DFT results

1. TiS2 [R-3m]: HSE06 calculated E_gap 0.65 eV; vs lab value: TiS2 (CdI2 type, P-3m1): band gap 0.3 eV (single crystal)
2. RbWOCl₅ [P1]: HSE06 calculated E_gap 2.40 eV
3. OsC₃O₃I₃ [P1̄]: r2SCAN+D3 calculated E_gap 0.67 eV
4. rhombohedral CaUO₄: HSE06 calculated E_gap 3.80 eV
5. Bi₂CuTiO₆ [P2₁/c]: r2SCAN+U calculated E_gap 1.01 eV
6. MgTa₂O₆ [P4₂/mnm], (001) surface plane, 13.8 Å thick film: PBE0@PBE calculated E_gap 5.40 eV; vs lab value: bulk MgTa2O6 (P42/mnm): band gap 4.28 eV (absorption edge in optical transmission)
7. Rb₃Bi [P6₃/mmc]: HSE06 calculated E_gap 0.24 eV
8. 6H-BaGeO3 [P63/mmc]: r²SCAN calculated E_gap 1.48 eV
9. Ca₂ZrTiO₆ [I4/m], lattice fixed to that of Sr₂ZrTiO₆: PBE calculated E_gap 2.71 eV
10. CdSn2GeO4 [Cm], at 3 GPa: HSE06@PBE calculated E_gap 1.27 eV
11. AuPS₄ [C2/m]: HSE06 calculated E_gap 2.16 eV
12. GaAlSb₂ [P3m1]: HSE06@PBE calculated E_gap 0.73 eV
13. NaMn₂Si₂ [I4/mmm]: r²SCAN calculated E_gap 0.00 eV
14. BaAl₂TeI₆ [P1]: G0W0 with spin-orbit coupling calculated E_gap 4.82 eV
15. BeZnS₂ [P4̄m2]: HSE03 calculated E_gap 3.86 eV
16. K₂TlBiCl₆ [Pc]: HSE06 calculated E_gap 4.83 eV
17. NaZnP [F-43m]: HSE06@PBE calculated E_gap 1.44 eV
18. Zr2TiCl6 [Cm]: HSE06 calculated E_gap 1.33 eV
19. CsAgZrTe₃ [Cmcm]: PBE calculated E_gap 0.00 eV
20. BiScO3 [Pnma]: r2SCANh calculated E_gap 4.08 eV
21. LuF₃ [P3̄m1]: HSE06@PBE calculated E_gap 9.88 eV
22. GaBAs2 [P-4m2]: WC calculated E_gap 0.32 eV
23. Zn2SCl2 [I-4m2]: HSE06 calculated E_gap 4.45 eV
24. Al₂(HPO₃)₃ [P6₃/m]: r²SCAN calculated E_gap 7.27 eV